At the HSE06+SOC level, p-type carriers in Al8SbAs7 in #216 shows a Seebeck coefficient at 900 K (doping 1e+18 per cm³) of 640 μV/K, a Seebeck coefficient at 900 K (doping 1e+19 per cm³) of 442 μV/K, a Seebeck coefficient at 900 K (doping 1e+20 per cm³) of 253 μV/K and a Seebeck coefficient at 900 K (doping 1e+21 per cm³) of 103 μV/K. According to r²SCAN, ScAlSi in P-62m has a plasma frequency of 2.56 eV, a rms Fermi velocity of 3.35 ×10⁵ m/s, a resistivity times mean free path of 26.7 ×10⁻¹⁶ Ω m², a lowest plasma frequency of 2.37 eV, a highest plasma frequency of 2.91 eV and a resistivity times mean free path along best axis of 22.1 ×10⁻¹⁶ Ω m². In experiments on V2O5 (Pmmn), the volume is 12.80 Å³/atom (292 K, diffraction). At the r2SCAN+rVV10 level, V2O5 in #216 shows a volume of 13.4 Å³/atom. At the r²SCAN level, V3Mo3Al2 in #155 shows a mean spins with what they induce (V) of 0.37 μB. At the r2SCAN+rVV10 level, TlAgHfCl6 in P-31c shows a computed least direct gap with spin-orbit coupling of 3.01 eV. At the GGA-PBEsol level, MgZnPbSnS4 in #10 shows an elastic Debye temperature of 284.6 K. At the r²SCAN level, Co2PtSi4 in #166 shows a permittivity at 633 nm (ε1) of -5.0 and a permittivity at 633 nm (ε2) of 15. According to r²SCAN, Sc5Ga2Ge in #140 has a mean Bader charge (Sc) of 1.34 e, a mean Bader charge (Ga) of -2.03 e and a mean Bader charge (Ge) of -2.41 e. At the GGA-PBEsol level, LuAlO3 in Imma shows a volume of 9.9 Å³/atom. At the EV93 level, CdIn2O4 in #160 shows a computed band gap of 0.88 eV. According to r²SCAN, MgCu2SnTe4 in #82 has a lowest optical phonon at the zone centre (negative if imaginary) of 52.74 cm⁻¹, a mean lattice thermal conductivity at 300 K of 6.546 W/(m K), a lattice thermal conductivity across the c axis at 300 K of 6.567 W/(m K), a lattice thermal conductivity along the c axis at 300 K of 6.505 W/(m K) and a mean lattice thermal conductivity at 300 K with a single isotope of each element of 6.664 W/(m K). At the GGA-PBEsol level, Li2SiSe3 in #9 (remark: doubtful) shows a mean electron mass of 0.37 m_e. According to r²SCAN, Ti2NiRu in #123 has a permittivity at 633 nm (ε1) of 9.0 and a permittivity at 633 nm (ε2) of 24. At the r²SCAN level, Cu2CdGeS2Te2 in Ama2 (+2.4% biaxial strain in the (100) plane, other dimensions held) shows a density of states within about 0.4 eV of the Fermi level of 0.144 states/eV per atom, an energy relative to the unstrained cell of 11.52 meV/atom and a mean in-plane stress, positive in tension of 3.092 GPa. At the r2SCAN+U level, CuCr3O8 in #12 shows a highest phonon frequency of 971 cm-1, a highest longitudinal phonon frequency at gamma of 958 cm-1, a mean phonon frequency of 404 cm-1, a Debye temperature of the mean phonon frequency of 775 K, a widest phonon gap of 245 cm-1 and a zero point energy of 75.1 meV/atom. At the r²SCAN level, MoIr3/Ge(001) shows an interface energy of 1.13 J/m².